Within r2SCAN+rVV10, AgPS (space group No. 62) is found to have an atomic volume of 20.4 A^3/atom.

RbNbAsO$_5$Cl (space group No. 129) was studied in HSE06, where its atomic volume equals 19.6 A^3/atom.

K$_3$Ta$_2$AsSe$_{11}$ (space group No. 9) was studied in LDA, where its atomic volume equals 25.5 A^3/atom. In experiments on it, the volume is 27.78 Å³/atom (diffraction).

Within optB88-vdW, Bi$_2$O$_2$S (bismuth oxysulphide) (space group No. 58) (uniaxially strained by +1% along [001]) is found to have an atomic volume of 18.2 A^3/atom.